Within HSE, tetragonal Ra$_2$InO$_3$F in #129 is found to have a calculated least direct gap of 3.77 eV, a calculated band gap with spin-orbit coupling of 3.19 eV and a calculated least direct gap with spin-orbit coupling of 3.58 eV.
Experiment gives Mn2Mo3O8 (P63mc) a density of 5.85 g/cm³ (X-ray lattice constants). Within r²SCANh, iseite (Mn$_2$Mo$_3$O$_8$) is found to have a calculated least direct gap of 2.18 eV and a density of 5.91 g/cm³.
Within HSE, monoclinic Ba$_2$AcNpO$_6$ in #14 is found to have a calculated least direct gap of 3.20 eV.
As measured, ZnTe (F-43m) has a band gap of 2.26 eV and a density of 5.64 g/cm³ (zincblende). Within HSE, ZnTe in F-43m is found to have a calculated least direct gap of 2.15 eV, a density of 5.52 g/cm³ and an energy above competing phases of -417 meV/atom.